Simulation summary

Ca2HgNBi (space group P4/mmm) by rVV10 → volume 23 Å³/atom
ScLa2SbTe6 (space group Cm) by DFT-LDA → volume 34 Å³/atom
NaCl-type HgS by DFT-LDA → volume 20 Å³/atom; vs measured: HgS (F-43m): volume 25.05 Å³/atom (diffraction)
Cs4Cu3AuTe14Se2 (space group P1) by r2SCAN+rVV10 → volume 34 Å³/atom
TlCeO(PO4) (space group C2/c) by r²SCAN → volume 16 Å³/atom
Sn4SSeTe2 (space group R3m), (11-20) in-plane biaxial strain of +1.2% by optB88-vdW → volume 32 Å³/atom
AsCl5 (space group C2/m), under an applied pressure of 0.5 GPa by rev-vdW-DF2 → volume 25 Å³/atom
AgCu3Sr2P4 (space group P-4m2) by r²SCAN → volume 18 Å³/atom
Al9Rh2Sc3 (space group Immm) by r²SCAN → volume 17 Å³/atom
SrAlSn (space group P-3m1) by r²SCAN → volume 29 Å³/atom
Cu2ZnSnSSe3 (space group P1), -0.5% uniaxial strain along [001] by GGA-PBEsol → volume 22 Å³/atom
triclinic CaGe2O5, (010) in-plane biaxial strain of +2% by r²SCAN → volume 12 Å³/atom; vs measured: unstrained CaGe2O5 (P-1): volume 11.35 Å³/atom (diffraction)